Computed values

At the r²SCAN+rVV10 level, a disordered solid solution of Hg$_{0.5}$Mn$_{0.5}$Se [F$\bar{4}$3m, #216] shows a volume per atom of 26.7 A^3/atom.
At the MACE-MPA-0 (machine-learned potential) level, Cs2PtCl4IBr [I4mm] shows a volume per atom of 37.1 A^3/atom.
According to DFT (r2SCAN), PtZn$_{4}$ [Im$\bar{3}$m, #229] has a volume per atom of 18.7 A^3/atom.
At the r²SCAN+rVV10 level, Cs$_{2}$SBr$_{4}$ [I4/mmm, #139] shows a volume per atom of 40.6 A^3/atom.
At the DFT (r2SCAN) level, Sr$_{2}$Rh$_{4}$CuSn$_{3}$ [P$\bar{4}$m2, #115] shows a volume per atom of 21.1 A^3/atom.
At the DFT (r2SCAN) level, TaV [Cmcm, #63] shows a volume per atom of 15.8 A^3/atom.
According to rev-vdW-DF2, InAl$_{3}$TeSe$_{3}$ [Cm, #8] has a volume per atom of 28.3 A^3/atom.
At the DFT (PBEsol) level, MgAgP [P4/nmm, #129] shows a volume per atom of 17.3 A^3/atom.
At the BEEF-vdW level, Cu$_{2}$HfTe$_{3}$ [C2/m, #12] shows a volume per atom of 25.8 A^3/atom. In the lab, it shows a volume of 24.42 Å³/atom (diffraction).
At the r²SCAN+rVV10 level, SbSe [P-3m1] shows a volume per atom of 28.1 A^3/atom.
According to DFT (r2SCAN), Ba$_{2}$Ir$_{3}$O$_{9}$ [P$\bar{6}$2c, #190] has a volume per atom of 15.6 A^3/atom.
According to DFT (r2SCAN), BaMgZn [P2$_{1}$/c, #14] has a volume per atom of 31.4 A^3/atom.
At the r²SCAN+rVV10 level, Ba$_{6}$AgI$_{5}$ [C2/m, #12] shows a volume per atom of 42.1 A^3/atom.
At the rMS-RPBEl level, InAl$_{2}$C [P6$_{3}$/mmc, #194] shows a volume per atom of 15.0 A^3/atom.
At the SevenNet-l3i5 (machine-learned potential) level, CsICl6 [R-3m] shows a volume per atom of 38.8 A^3/atom.
At the r²SCAN+rVV10 level, C4H4ClN3 [P21/c] shows a volume per atom of 11.1 A^3/atom. Experiment gives it a volume of 11.14 Å³/atom (125 K, diffraction).
According to r²SCAN+D3, lacunar spinel AlV$_{4}$S$_{8}$ [F$\bar{4}$3m, #216] has a volume per atom of 17.2 A^3/atom.
According to DFT (r2SCAN), Nb$_{2}$O$_{3}$F$_{3}$ [F$\bar{4}$3m, #216] has a volume per atom of 19.4 A^3/atom.
At the PET-MAD-S 1.6 (machine-learned potential) level, AlB$_{2}$N$_{3}$ [Cmc2$_{1}$, #36] (under 4 GPa) shows a volume per atom of 7.1 A^3/atom.
According to r²SCAN+rVV10, Mn2 Te6 Tl3 U1 [C2/m] has a volume per atom of 31.1 A^3/atom.
According to r²SCAN+rVV10, Cd(SH)Br [P63mc] has a volume per atom of 21.6 A^3/atom.
At the DFT (r2SCAN) level, IrZnSn4 [C2/m] shows a volume per atom of 21.6 A^3/atom.
At the LAK level, BaPdTe [F$\bar{4}$3m, #216] shows a volume per atom of 32.6 A^3/atom.
At the HSE06+D3 level, BiInTe$_{3}$ [P2$_{1}$/m, #11] shows a volume per atom of 40.0 A^3/atom.